We ran r2SCAN+D3(BJ) on a freestanding sheet of CuSe2Cl in P2_1/c, #14 (2 layers) and found that its cleavage energy is 0.34 J/m^2.
We ran rigid-ion Morse (force field) on 2H-copper aluminum oxide in P6_3/mmc, #194 (+1% biaxial strain in the (11-20) plane) and found that its V/N is 10.0 Å3/atom. As measured, unstrained CuAlO2 (P63/mmc) has a volume of 9.99 Å³/atom (diffraction).
We ran r2SCAN+rVV10 on a Cr(110)/HfO2(001) (baddeleyite structure) stack and found that its equilibrium interfacial distance d_0 is 1.51 angstrom.
When Ba3Mg2As4 in C2/m is calculated with SevenNet-l3i5 (machine-learned potential), the V/N is 30.4 Å3/atom.
We ran r2SCAN on CaNi2B2 in C2/c, #15 and found that its Ni 3d orbital occupancy per atom is 8.8, its occupied Ni 3d band centre relative to E_F is -2.39 eV, its B 2p orbital occupancy per atom is 2.9 and its occupied B 2p band centre relative to E_F is -3.76 eV.
We ran r2SCAN on Pd4PtCu3 in Pmma, #51 and found that its minimum Pd–Pd interatomic distance is 2.65 angstrom, its distance between the nearest palladium and copper atoms is 2.66 angstrom and its distance between the nearest palladium and platinum atoms is 2.69 angstrom.
We ran r2SCAN on AgSbAsO6 in C2/c, #15 and found that its enthalpy of formation is -1.10 eV atom⁻¹.
When MnV2O4 in I41/a is calculated with r2SCAN+U, the electron effective mass m* is 19.00 m_e.
We ran r2SCAN on LaNiMn2N3 in Cmcm and found that its V/N is 12.0 Å3/atom.
When apatite-type Ba5Os3O15Cl is calculated with r2SCAN, the K/G is 2.30, the v_l is 3.76 km s⁻¹, the v_t is 1.97 km s⁻¹, the mean acoustic wave velocity is 2.20 km s⁻¹, the Debye temperature θ_D is 255 K and the minimal lattice thermal conductivity (k_min) is 0.65 W m-1 K-1.
We ran r2SCAN on KIO3 (potassium iodate) in R3c, #161 and found that its peak center of the strongest Raman line is 717 cm⁻¹, its area fraction of the most intense Raman line in per cent is 38, its Raman scattering efficiency of the most intense mode is 1100 ×10⁻⁹ per cm per sr, its total Raman scattering efficiency is 2900 ×10⁻⁹ per cm per sr and its Tr(ε_∞)/3 is 3.29.
We ran r2SCAN on Cs2KZrOH5 in I4mm, #107 (-1% uniaxial strain along [100]) and found that its lowest zone-center optical phonon frequency (negative if imaginary) is 57.05 cm⁻¹, its direction-averaged optical dielectric constant is 3.003 and its mean long-wavelength refractive index is 1.733.
We ran r2SCAN on a neutral gold vacancy (V_Au) (site 1 of 7) in Au12CuIn3 in Amm2, #38 (32-atom cell) and found that its mean outward NN displacement Δr around the defect is -0.056 angstrom and its largest displacement magnitude among host-lattice atoms is 0.159 angstrom.
We ran r2SCAN on Ti5VPt2 in P-4m2, #115 and found that its bulk modulus K is 163 GPa.
When Sr3Al2As4 in C2/c is calculated with r2SCAN + SOC, the intrinsic Seebeck coefficient at 900 K is 206 μV/K.
When Ag3S2Br2 in C2/m is calculated with r2SCAN, the interband part of Im ε(ω) at a photon energy of 3 eV is 1.5 and the interband part of Im ε(ω) at a photon energy of 5 eV is 5.4.
When hole transport in Ba2RuH6 in Fm-3m, #225 is calculated with r2SCAN + SOC (remark: The holes are so heavy that they may hop rather than move in bands, which the calculation assumes), the absolute Seebeck coefficient S(T = 600 K) at doping level N = 1e+18 cm⁻³ is 849 μV/K, the absolute Seebeck coefficient S(T = 600 K) at doping level N = 1e+19 cm⁻³ is 651 μV/K, the absolute Seebeck coefficient S(T = 600 K) at doping level N = 1e+20 cm⁻³ is 453 μV/K and the absolute Seebeck coefficient S(T = 600 K) at doping level N = 1e+21 cm⁻³ is 261 μV/K.
We ran r2SCAN on ordered CuTe0.25Se0.75 in Pmn2_1, #31 and found that its distance between the nearest copper and selenium atoms is 2.35 angstrom and its distance between the nearest copper and tellurium atoms is 2.52 angstrom.
We ran BLYP on LaRu2GeP in I4mm, #107 (+2% biaxial strain in the (001) plane) and found that its density of states N(E) averaged over approximately E_F ± 0.2 eV is 0.429 states/eV per atom.
When antifluorite magnesium silicide is calculated with LAK, the theoretical electronic band gap is 0.84 eV. As measured, it has a band gap of 0.77 eV (cubic).
When a titanium substitutional on lanthanum (Ti_La) in LaHPo in P-6m2, #187 (in the growth that favours it most) is calculated with r2SCAN with HSE06 band edges, the formation energy at the VBM for charge state +1 is 1.16 eV, the formation energy at the VBM for charge state 0 is 2.57 eV, the formation energy at the VBM for charge state -1 is 4.32 eV and the formation energy at the VBM for charge state -2 is 6.90 eV.
We ran r2SCAN on CaAlSiN3 (CASN) in P2_1, #4 and found that its C44 is 91.4 GPa, its C55 is 72.5 GPa, its C66 is 120 GPa, its C15 is 6.5 GPa, its C25 is -4.2 GPa and its C35 is 1.3 GPa.
We ran r2SCAN on Zn2Ga2O5 in R3m, #160 (at 600 K) and found that its intragranular κ_lat along the a axis (grain size 100 nm) is 4.5 W m-1 K-1, its intragrain lattice thermal conductivity along b for a grain size of 100 nm is 4.5 W m-1 K-1 and its phonon thermal conductivity in the c direction inside one 100 nm grain is 2.9 W m-1 K-1.
We ran r2SCAN on Sn3BrF5 in P21/c and found that its optical permittivity ε_opt is 3.91, its ionic dielectric constant is 23.0, its index of refraction (n) is 1.98, its birefringence Δn is 0.044, its normal-incidence reflectivity from ε_∞ is 0.108 and its electronic polarizability volume is 20.7 Å³ per formula unit.
We ran DD-RSH-CAM on O vacancy in BaNb2V2O11 in R-3m (site 9d at 0.5 0 0.5) (remark: further charges may be stable; By its imaginary polar vibration the perfect crystal would distort at 0 K, and these numbers are for the undistorted form) and found that its (2+/1+) defect level above the top of the valence band is 4.96 eV, its (2+/1+) defect level below the bottom of the conduction band is 0.00 eV, its (1+/0) defect level above the top of the valence band is 4.96 eV and its (1+/0) defect level below the bottom of the conduction band is 0.00 eV.
We ran HSE06 on Sc4SbTe3 in Cmmm, #65 and found that its theoretical electronic band gap is 0.00 eV.
We ran rev-vdW-DF2 on RbTlCuAuI4 in C2, #5 (+1% uniaxial strain along [100], other dimensions held) and found that its strain-induced change in total energy is 0.324 meV per atom and its stress along the uniaxial loading direction (positive for tension) is 0.273 GPa.
We ran r2SCAN+rVV10 shifted to the HSE06 gap on Tl2PuBr2Cl4 in C2/m, #12 and found that its index of refraction along b at a wavelength of 589 nm is 2.06, its RI (λ = 589 nm, ⊥ ab plane) is 2.08 and its refractive index n_a at 589 nm is 2.18.
When a (010) slab of C12H10MgO5S in C2/c, #15 (top layer 2 H, then C2H2, from the bulk band edges) is calculated with r2SCAN+rVV10, the surface EA is 1.40 eV.
We ran PBEsol on BaCoO2 in P4/nmm, #129 (remark: not the ground state) and found that its enthalpy of formation is -1.68 eV atom⁻¹.
When BaAg2O2 in I41/amd is calculated with HSE06, the bulk modulus calculated with the HSE06 hybrid functional is 60.9 GPa, the modulus of rigidity from HSE06 is 20 GPa and the modulus of elasticity (HSE06) is 54 GPa.
When SrY2TiN4 in Cmcm, #63 is calculated with r2SCAN, the mean Bader charge on strontium atoms is 1.50 e, the mean Bader charge on yttrium atoms is 1.99 e, the mean Bader charge on titanium atoms is 1.88 e and the mean Bader charge on nitrogen atoms is -1.84 e.